Computed values

At the r²SCAN+U level, Li4MnFe3O8 (C2/m) (remark: Some of its fitted couplings may be false, so none of these values can be relied on) shows a Neel temperature of 84 K, a magnetic transition temperature (MFA) of 182 K, a Weiss temperature θ_W of -23 K, a spin wave (SW) bandwidth W_SW of 34 meV, a max. magnon speed of 1.3 km s⁻¹ and a minimum magnon velocity v_min of 0.54 km s⁻¹.

At the r2SCAN level, Cu2O8Pd3 (C2/m) shows a Neel temperature of 79 K, a magnetic transition temperature (MFA) of 190 K, a Weiss temperature θ_W of -167 K and a minimum magnon velocity v_min of 9.0 km s⁻¹.

According to r2SCAN, AlCoMnO4 (P4122) has a Neel temperature of 32 K, a magnetic transition temperature (MFA) of 88 K, a Weiss temperature θ_W of -120 K, a spin wave (SW) bandwidth W_SW of 16 meV, a max. magnon speed of 5.2 km s⁻¹ and a minimum magnon velocity v_min of 2.3 km s⁻¹.

According to r²SCAN+U, BaF5Fe (C2/c) has a Neel temperature of 21 K, a magnetic transition temperature (MFA) of 121 K, a Weiss temperature θ_W of -123 K, a spin wave (SW) bandwidth W_SW of 12 meV, a max. magnon speed of 7.1 km s⁻¹ and a minimum magnon velocity v_min of 0.92 km s⁻¹. Experiment gives BaF5Fe (phase not stated) a Néel temperature of 35 K (weak ferromagnetic component, magnetisation) and a Curie-Weiss temperature of -78 K (magnetic susceptibility).

According to r²SCAN+U+rVV10, MnC2O4·3H2O (Pcca) has a Neel temperature of 3.5 K, a magnetic transition temperature (MFA) of 20 K and a Weiss temperature θ_W of -19 K.

At the r²SCAN+U level, Mg2O6VW (P21/c) shows a Neel temperature of 138 K, a magnetic transition temperature (MFA) of 200 K, a Weiss temperature θ_W of 37 K, a spin wave (SW) bandwidth W_SW of 133 meV and a max. magnon speed of 14 km s⁻¹.

At the r²SCAN+U level, Ba2FeLuO6 (Fm-3m) shows a Neel temperature of 15 K, a magnetic transition temperature (MFA) of 27 K, a Weiss temperature θ_W of -90 K and a spin wave (SW) bandwidth W_SW of 10 meV.

At the r²SCAN+U level, La2NiO6Pd (P21/c) shows a Neel temperature of 50 K, a magnetic transition temperature (MFA) of 77 K, a Weiss temperature θ_W of -79 K, a spin wave (SW) bandwidth W_SW of 20 meV and a max. magnon speed of 14 km s⁻¹.

According to r2SCAN, Pt2VAl (P4/mmm) has a Neel temperature of 753 K, a magnetic transition temperature (MFA) of 1170 K, a Weiss temperature θ_W of -1200 K, a spin wave (SW) bandwidth W_SW of 338 meV, a max. magnon speed of 110 km s⁻¹ and a minimum magnon velocity v_min of 65 km s⁻¹.

At the r2SCAN level, Sr6NiRu2O12 (C2/m) shows a Neel temperature of 230 K, a magnetic transition temperature (MFA) of 514 K, a spin wave (SW) bandwidth W_SW of 183 meV, a max. magnon speed of 24 km s⁻¹ and a minimum magnon velocity v_min of 4.5 km s⁻¹.

According to r²SCAN+U, CaCuGe2O6 (C2/c) has a Neel temperature of 10 K, a magnetic transition temperature (MFA) of 16 K, a Weiss temperature θ_W of -15 K, a spin wave (SW) bandwidth W_SW of 8.6 meV, a max. magnon speed of 5.0 km s⁻¹ and a minimum magnon velocity v_min of 2.2 km s⁻¹.

According to r²SCAN+U, AsNiO4Tl (R-3) has a Neel temperature of 14 K, a magnetic transition temperature (MFA) of 31 K, a Weiss temperature θ_W of -9.4 K, a spin wave (SW) bandwidth W_SW of 9.9 meV and a max. magnon speed of 4.0 km s⁻¹.

According to r²SCAN+rVV10, NaMn(SCN)3·3H2O (P-3) has a Neel temperature of 39 K, a magnetic transition temperature (MFA) of 108 K, a Weiss temperature θ_W of -108 K, a spin wave (SW) bandwidth W_SW of 11 meV and a max. magnon speed of 6.9 km s⁻¹.

According to r2SCAN, HfMn2Nb (P4/mmm) has a Neel temperature of 1290 K, a magnetic transition temperature (MFA) of 1460 K, a spin wave (SW) bandwidth W_SW of 277 meV and a max. magnon speed of 72 km s⁻¹.

According to r2SCAN, Cs2AuF4 (P4/mmm) has a Neel temperature of 3.8 K, a magnetic transition temperature (MFA) of 5.3 K, a Weiss temperature θ_W of -5.7 K, a spin wave (SW) bandwidth W_SW of 2.7 meV, a max. magnon speed of 1.6 km s⁻¹ and a minimum magnon velocity v_min of 0.93 km s⁻¹.

At the r²SCAN+U level, Cr2O6Pd (Pnnm) shows a Neel temperature of 102 K, a magnetic transition temperature (MFA) of 170 K, a Weiss temperature θ_W of 138 K, a spin wave (SW) bandwidth W_SW of 86 meV, a max. magnon speed of 5.4 km s⁻¹ and a minimum magnon velocity v_min of 1.7 km s⁻¹.

According to r²SCAN+U, perovskite CoF3Tl has a Neel temperature of 110 K, a magnetic transition temperature (MFA) of 154 K, a Weiss temperature θ_W of -167 K, a spin wave (SW) bandwidth W_SW of 26 meV and a max. magnon speed of 9.6 km s⁻¹. When it is measured, the Néel temperature is 94 K.

At the r²SCAN+U level, CuMgO7P2 (P-1) shows a Neel temperature of 8.8 K, a magnetic transition temperature (MFA) of 16 K, a Weiss temperature θ_W of -15 K, a spin wave (SW) bandwidth W_SW of 8.6 meV, a max. magnon speed of 6.5 km s⁻¹ and a minimum magnon velocity v_min of 0.77 km s⁻¹.

At the r²SCAN+U+rVV10 level, K4VBr6 (R-3c) shows a Neel temperature of 1.1 K, a magnetic transition temperature (MFA) of 1.4 K, a Weiss temperature θ_W of 0.14 K and a spin wave (SW) bandwidth W_SW of 0.37 meV.

At the r²SCAN+U+rVV10 level, C4H6FeO6 (P212121) shows a Neel temperature of 2.2 K, a magnetic transition temperature (MFA) of 4.4 K, a Weiss temperature θ_W of 2.5 K, a spin wave (SW) bandwidth W_SW of 1.0 meV, a max. magnon speed of 0.17 km s⁻¹ and a minimum magnon velocity v_min of 0.07 km s⁻¹.

At the r2SCAN level, CoCrV6 (Pm-3) shows a Neel temperature of 109 K, a magnetic transition temperature (MFA) of 170 K, a Weiss temperature θ_W of 136 K, a spin wave (SW) bandwidth W_SW of 151 meV, a max. magnon speed of 19 km s⁻¹ and a minimum magnon velocity v_min of 15 km s⁻¹.

At the r²SCAN+U level, CrLiO6Si2 pyroxene (C2/c) shows a Neel temperature of 4.5 K, a magnetic transition temperature (MFA) of 6.5 K, a Weiss temperature θ_W of -2.3 K, a spin wave (SW) bandwidth W_SW of 1.5 meV, a max. magnon speed of 0.47 km s⁻¹ and a minimum magnon velocity v_min of 0.23 km s⁻¹. As measured, CrLiO6Si2 (P21/c) has a Néel temperature of 11 K (roughly, from the magnetic susceptibility, on a single crystal).

According to r²SCAN+U, Mg2MnO6Ta (P21/m) has a Neel temperature of 39 K, a magnetic transition temperature (MFA) of 81 K, a Weiss temperature θ_W of 56 K, a spin wave (SW) bandwidth W_SW of 19 meV, a max. magnon speed of 2.2 km s⁻¹ and a minimum magnon velocity v_min of 0.54 km s⁻¹.

At the r²SCAN+U level, CaMnTi2O6 (P42mc) shows a Neel temperature of 18 K, a magnetic transition temperature (MFA) of 28 K, a Weiss temperature θ_W of -12 K, a spin wave (SW) bandwidth W_SW of 4.1 meV, a max. magnon speed of 1.2 km s⁻¹ and a minimum magnon velocity v_min of 0.55 km s⁻¹.

According to r2SCAN, V2AlSb3 (P-4m2) (remark: The state that began with all its spins parallel has lost its moments, and lies 2.7 meV per spin above this order in r2SCAN, which is far less than parallel spins do in the model. So its spins don't follow the model, and none of these values can be relied on) has a Neel temperature of 89 K, a magnetic transition temperature (MFA) of 114 K, a spin wave (SW) bandwidth W_SW of 141 meV and a max. magnon speed of 66 km s⁻¹.

At the r²SCAN+rVV10 level, In2MnSSe3 (P1) shows a Neel temperature of 19 K, a magnetic transition temperature (MFA) of 30 K, a Weiss temperature θ_W of -46 K, a spin wave (SW) bandwidth W_SW of 3.9 meV, a max. magnon speed of 3.1 km s⁻¹ and a minimum magnon velocity v_min of 0.66 km s⁻¹.

At the r2SCAN level, AgCsMnSe2 (I-4m2) shows a Neel temperature of 108 K, a magnetic transition temperature (MFA) of 260 K, a Weiss temperature θ_W of -259 K, a spin wave (SW) bandwidth W_SW of 28 meV and a max. magnon speed of 13 km s⁻¹.

At the r²SCAN+U level, BaNi2(PO4)2 (R-3) shows a Neel temperature of 11 K, a magnetic transition temperature (MFA) of 23 K, a Weiss temperature θ_W of -22 K, a spin wave (SW) bandwidth W_SW of 5.9 meV, a max. magnon speed of 3.4 km s⁻¹ and a minimum magnon velocity v_min of 0.14 km s⁻¹. Experimentally, BaNi2(PO4)2 (R-3) has a Néel temperature of 24.5 K (single crystal, magnetic susceptibility).

At the r2SCAN level, BaSrMo2O6 (I4/mmm) shows a Neel temperature of 607 K, a magnetic transition temperature (MFA) of 797 K, a Weiss temperature θ_W of -529 K, a spin wave (SW) bandwidth W_SW of 332 meV, a max. magnon speed of 120 km s⁻¹ and a minimum magnon velocity v_min of 56 km s⁻¹.

According to r2SCAN, RuAsO4 (I41md) has a Neel temperature of 41 K, a magnetic transition temperature (MFA) of 75 K, a Weiss temperature θ_W of -98 K, a spin wave (SW) bandwidth W_SW of 47 meV and a max. magnon speed of 16 km s⁻¹.

According to r²SCAN+U, Mg2NiO3 (C2/m) has a Neel temperature of 20 K, a magnetic transition temperature (MFA) of 34 K, a Weiss temperature θ_W of 19 K, a spin wave (SW) bandwidth W_SW of 15 meV, a max. magnon speed of 1.4 km s⁻¹ and a minimum magnon velocity v_min of 0.79 km s⁻¹.

At the r²SCAN+rVV10 level, BrF3Ru (Cmmm) shows a Neel temperature of 18 K, a magnetic transition temperature (MFA) of 91 K, a Weiss temperature θ_W of -143 K, a spin wave (SW) bandwidth W_SW of 17 meV and a max. magnon speed of 7.9 km s⁻¹.